First-principles data

AuBe5-type UNi₅, ε_biax = +1% in the (001) plane / B3LYP+SOC / energy relative to the unstrained structure: 1.725 meV atom⁻¹ / mean in-plane stress (negative in compression): 2.131 GPa
Sn₄BiSb₃ in Pm3̄m, cubic / r2SCAN+rVV10 / ε2 at 0.5 eV excluding the intraband (Drude) term: 6.7 / ε2 at 0.75 eV excluding the intraband (Drude) term: 27 / ε2 at 1 eV excluding the intraband (Drude) term: 113 / ε2 at 1.25 eV excluding the intraband (Drude) term: 57 / ε2 at 1.5 eV excluding the intraband (Drude) term: 50 / ε2 at 2 eV excluding the intraband (Drude) term: 19
TiRhPtCu in Pmmm, orthorhombic / r2SCAN / ε2 at 3 eV excluding the intraband (Drude) term: 23 / ε2 at 5 eV excluding the intraband (Drude) term: 6.7
germanium selenide (100)/SrMg₂As₂(0001) junction / r2SCAN+rVV10 / W_sep: 0.657 J/m2 / shortest nearest-neighbour distance across the interface: 2.70 Å / dipole-induced potential shift at the interface: 0.706 eV
RbAuI₂Br₆ in P1̄, triclinic / r2SCAN+rVV10 / 4p-projected electron count per Rb site in the occupied bands: 6.0 / occupied Rb 4p band center relative to the valence band maximum: -9.63 eV / 5d-projected electron count per Au site in the occupied bands: 9.2 / occupied Au 5d band center relative to the valence band maximum: -4.14 eV / 5p-projected electron count per I site in the occupied bands: 4.9 / occupied I 5p band center relative to the valence band maximum: -1.62 eV
TiRhAl in P6̄2m, hexagonal / r2SCAN / principal EFG component Vzz at the Ti site: -1.26 ×10²¹ V/m² / asymmetry parameter η of the Ti EFG tensor: 0.56 / Ti quadrupolar coupling constant CQ (absolute value): 7.55 MHz / highest-frequency Ti NQR line: 1.57 MHz / principal EFG component Vzz at the Al site: 2.20 ×10²¹ V/m² / asymmetry parameter η of the Al EFG tensor: 0.34
In₂GaP₃ in Pmn2₁, orthorhombic / PBEsol / calculated largest energy gap near the Fermi level: 0.770 eV / calculated gap between the highest occupied and lowest unoccupied levels: 0.770 eV
CoAgRu₆ in P2/m, monoclinic / PBEsol / total magnetic moment per atom: 0.18 μB/atom
Sr₂InAlO₅ in Cmc2₁, orthorhombic, evaluated at temperature T = 300 K / r2SCAN / frequency at which the normalised accumulated lattice thermal conductivity reaches 50%: 64 cm^-1 / frequency at which the normalised accumulated lattice thermal conductivity reaches 90%: 225 cm^-1
Sb₂O₅ in C2/c, monoclinic / LDA / E_form: -1.27 eV per atom; vs experiment: formation enthalpy = -971.9 kJ/mol, or -1.439 eV/atom (298 K, Barin thermochemical tables)
La2NiIrO6 in P21/c / r2SCAN+U / opposite-spin valence band edge below the VBM: 0.19 eV / E_CBM(opposite spin) − E_CBM: 1.79 eV
Ba₂P₇Cl in P2₁/m, monoclinic, hole-type charge carriers / HSE06 + spin-orbit coupling / absolute Seebeck coefficient S(T = 300 K) at doping level N = 1e+18 cm⁻³: 540 μV K⁻¹ / absolute Seebeck coefficient S(T = 300 K) at doping level N = 1e+19 cm⁻³: 343 μV K⁻¹ / absolute Seebeck coefficient S(T = 300 K) at doping level N = 1e+20 cm⁻³: 160 μV K⁻¹ / absolute Seebeck coefficient S(T = 300 K) at doping level N = 1e+21 cm⁻³: 43 μV K⁻¹